Simulation summary

r2SCAN meta-GGA predicts that TaAuZn2 [P4mm] has a main component V_zz of the EFG tensor at Ta of 15.4 ×10²¹ V/m², a Ta-site field-gradient asymmetry parameter of 0.00, a magnitude of e²qQ/h at the Ta site of 1183 MHz and a Ta NQR frequency ν_NQR (highest line) of 253 MHz.

r2SCAN+rVV10 predicts that Tb(HSeO3)(SeO3)·2H2O [P212121] has a conduction-band effective mass along b of 4.8 m₀, an electron effective mass along a of 5.9 m₀ and an effective mass of electrons along the crystallographic c axis of 6.4 m₀.

Measurements on LiNbO3 (R3c) find a volume of 10.62 Å³/atom (293 K, diffraction). HSE06 hybrid DFT predicts that trigonal LN has an atomic volume of 10.5 Å³ per atom.

r2SCAN meta-GGA predicts that η-carbide Mo3Mn3C has a K_0 of 182 GPa.

r2SCAN+rVV10 predicts that a two-dimensional structure of Cu2SnCl6 [R-3] (1-layer) has a cleavage energy E_cl of 0.26 J m-2.

HSE06 hybrid DFT gives the point defect V_{In} in InGa3N4 [P3m1] (remark: further charges may be stable) a (2+/1+) CTL above the VBM of 0.39 eV, a (2+/1+) CTL below the CBM of 1.47 eV, a (1+/0) CTL above the VBM of 1.55 eV and a (1+/0) CTL below the CBM of 0.30 eV.

r2SCAN meta-GGA predicts that Zr11Co4Zn9 [Cmmm] has a resistivity–mean free path product along the worst axis of 59.6 ×10⁻¹⁶ Ω m² and a transport spin polarisation of -2 %.

r2SCAN meta-GGA gives C5H5AgN2O2 [P21/c] a non-SOC r2SCAN band gap of 3.85 eV.

r2SCAN meta-GGA gives a (001)-oriented surface of AgGa2AsSe2 [I-4m2] (remark: may be polar) a surface energy γ of 0.99 J m-2.

r2SCAN meta-GGA gives BaZnAlGe2 [I-4m2] an unscreened Drude plasma energy of 4.04 eV, a minimum Drude plasma frequency over polarization directions of 3.86 eV, an energy of the lowest-lying plasmon of 12.55 eV, a solar absorptance of an opaque sample of 51 %, a T_vis of a 10 nm film of 30 % and a width of the hyperbolic frequency range of 0.00 eV.

r2SCAN+rVV10 gives MgGeAs2 (110) on an InGaP2 (112) [zincblende (110)] substrate (remark: not checked against measurements) a band offset VBM(film) − VBM(substrate) of 0.02 eV and a band offset CBM(film) − CBM(substrate) of -0.14 eV.

r2SCAN meta-GGA gives ZrGe2 on Ge(110) an energy per unit interface area of 1.13 J m-2.

r2SCAN meta-GGA predicts that Sr2Pd4Sn3As [P-4m2] has a magnitude of e²qQ/h at the As site of 80.9 MHz and an As NQR frequency ν_NQR (highest line) of 40.4 MHz.

r2SCAN+rVV10 predicts that C8H16I4O4U [P21/c] has an energy above the hull (EAH) of 189 meV atom⁻¹, a cohesive energy of the solid of 4.17 eV/atom, a crystallographic density D_x of 3.28 g cm⁻³ and a formation enthalpy with spin-orbit coupling of -0.466 eV/atom.

r2SCAN with HSE06 band edges gives the point defect Li_{i} in Na2CuH3 [Cmce] (assuming phase equilibrium with the bulk decomposition products) (remark: further charges may be stable) a midgap formation energy of 1.25 eV.

LAK predicts that the point defect Ta_{Mo} in W7Mo [R-3m] (1 out of 4) (remark: doubtful: it includes the strain energy of another functional's geometry) has a substitution energy of -0.54 eV.

AM05 gives Sr2Ir2GeSi [P4mm] a reflectivity at 589 nm of 41.08 %, a refractive index n (λ = 589 nm) of 2.467, an imaginary refractive index (589 nm) of 2.175, a refractive index n (λ = 193 nm) of 1.458 and an imaginary refractive index (193 nm) of 1.579.

r2SCAN meta-GGA predicts that Fe42Co31Mo15Ta12 metallic glass (remark: a learned potential made the glass) has a dens. of 10.020 g cm⁻³, a mean coordination of 12.625, a mean bond length ⟨d⟩ of 2.650 angstrom and a formation energy of 0.155 eV/atom.

r2SCAN meta-GGA gives Pr2ZrS5 [Pnma] an average partial charge on praseodymium by Bader partitioning of 1.97 e, an average partial charge on zirconium by Bader partitioning of 2.20 e and an average partial charge on sulfur by Bader partitioning of -1.23 e.

r2SCAN meta-GGA predicts that the (101) surface of Sr2GaTaO6 [I4/m] (ending in half a plane of Ga over O) has an outward displacement of the outermost Ga atoms relative to the slab centre of -0.65 angstrom.

HSE06+D3 gives C4H10F4SnS2 [P21/c] a Sn-site bond length averaged over the 4 nearest neighbours of 1.962 angstrom.

r2SCAN meta-GGA predicts that monoclinic GdAB [C2] has an n-type DOS effective mass of 28 m₀, a N_C (300 K) of 3.7e+21 cm^-3, an energy distance to the next-lowest conduction band with the same spin orientation of 0.00 eV, an energy distance to the bottom of the conduction band of opposite spin of 1.29 eV, a m_h of 32 m₀ and an effective hole mass for density of states calculations of 12 m₀.

r2SCAN+rVV10 shifted to the HSE06 gap predicts that K2PtTeSe [Imm2] has a zero-frequency electronic refractive index of 2.48, an electronic dielectric constant of 6.16, a refractive index n (λ = 589 nm) of 2.78, a birefringence Δn at long wavelengths of 0.773, a birefringence Δn at 589 nm of 1.118 and an E_onset (direct absorption, α = 1/μm) of 2.58 eV.

MACE-MPA-0 (machine-learned potential) gives Co2NiGa3 [P4/mmm] (remark: doubtful: it relaxed to a cell whose proportions differ from the given one's by over 8%) a lowest ω_opt(Γ) (< 0 if imaginary) of 106.4 cm-1.

DFT (PBEsol) gives CsRhTe2 [R-3m] (remark: doubtful) a static ε_r of 20.1.

r2SCAN meta-GGA predicts that La5Ir2Zn5 [C2/m] has an elastic constant C44 of 7.2 GPa, an elastic constant C55 of 16.7 GPa, an elastic constant C66 of 17.6 GPa, an elastic constant C15 of -5.5 GPa, an elastic constant C25 of 0.0 GPa and an elastic constant C35 of -2.9 GPa.

r2SCAN meta-GGA predicts that the (210) surface of HfIrGe [Pnma] has a surface energy γ of 1.75 J m-2.

r2SCAN+U predicts that Zn3Mn5O8 [I-43m] has a heat of formation of -1.85 eV/atom.

AFQMC predicts that BaSrGe2O6 [Fm-3m] has a cohesive energy of the solid of 5.234 eV/atom.

DFT-LDA gives AuZnGe [F-43m] an electronic density of states near the Fermi level (within about 0.2 eV) of 0.295 states/eV per atom and a Fermi velocity averaged over the Fermi surface of 10.34 10⁵ m/s.

r2SCAN shifted to the HSE06 gap gives Na2V3SeS6 [Amm2] a n_a(589 nm) of 4.31, a refractive index n_b at 589 nm of 2.88 and a refractive index at 589 nm for light polarized along c of 2.28.

r2SCAN+rVV10 gives AgRhTe4 [P2/m] a main component V_zz of the EFG tensor at Ag of 9.07 ×10²¹ V/m², an Ag-site field-gradient asymmetry parameter of 0.23, a main component V_zz of the EFG tensor at Rh of 2.24 ×10²¹ V/m² and a Rh-site field-gradient asymmetry parameter of 0.21.